First-principles data

compound; symmetry; case; theory; average volume per atom [Å3/atom]; measured
InSb0.933N0.067; F-43m; randomly substituted solid solution; r²SCAN+rVV10; 33; -
Mg2Hg2ZnS5; Cm; -; BLYP+D3(BJ); 23; -
AgCdAlSe3; Cm; -; DFT (LDA); 25; -
CsNaS; P-6m2; -; DFT (PBEsol); 31; CsNaS (P4/nmm): volume 30.43 Å³/atom (diffraction)
CuAuGeSe3; I222; -; r²SCAN+rVV10; 23; -
MgRu2CoC; P4/mmm; -; hybrid DFT (HSE06); 12; -
Ti2AuGa; P42/mmc; -; DFT (r2SCAN); 16; -
SrHgSn; P63mc; under uniaxial strain of +1% in the [0001] direction; BEEF-vdW; 31; -
Tl2TiOS2; P21/c; -; r²SCAN+rVV10; 25; -
Nb6Mo3PtIn2; P42/mmc; -; DFT (r2SCAN); 17; -
Mn3Co2Ge5; C2/m; -; DFT (r2SCAN); 14; -
Ag2ZnSnTeS3; Cm; -; hybrid DFT (HSE06); 25; -
NaCrF6; Fm-3m; -; DFT (PBEsol); 17; -
InAl3Bi4; I-42m; -; DFT (r2SCAN); 34; -
RbInH2; Cmcm; -; DFT (r2SCAN); 24; -
Sr3B2O6; R-3c; -; DFT (r2SCAN); 14; volume 13.48 Å³/atom (diffraction)
Ni10AlGaAs2; I4/mmm; -; hybrid DFT (HSE06); 12; -
NbIr3; P63/mmc; -; DFT (r2SCAN); 15; NbIr3 (Pm-3m): volume 14.75 Å³/atom (diffraction)
LiVCoAl; F-43m; -; hybrid DFT (HSE06); 12; -
SiSn; I-4; (001)-plane biaxial strain: +1.6%; DFT (PBEsol); 27; -
Li2Ga3AlAs2Te4; Cm; -; r²SCAN+rVV10; 26; -
RbNaLiP; R3m; -; r²SCAN+rVV10; 28; -
RbB4CN3; P-62m; -; DFT (r2SCAN); 14; -
Sc2ZnIn; Fm-3m; -; hybrid DFT (HSE06); 21; -
arsenic(III) selenide; P-3m1; -; r²SCAN+D3(BJ); 23; As2Se3 (P21/c): volume 25.93 Å³/atom (diffraction)
Ag2SnTe3; Cmc21; -; DFT (PBEsol); 32; -
Ti3Mo3RhCu; R3; -; DFT (r2SCAN); 15; -
trilithium niobate; P2/c; -; DFT (r2SCAN); 9; Li3NbO4 (C2/m): volume 9.39 Å³/atom (20 K, diffraction)
Mn3B; Cmcm; -; DFT (r2SCAN); 11; -
Ca2Pt2GaSn3; Cm; -; DFT (r2SCAN); 22; -
HfPtO4; I41md; -; DFT (r2SCAN); 12; -
MnRh5; Cmmm; -; DFT (r2SCAN); 14; -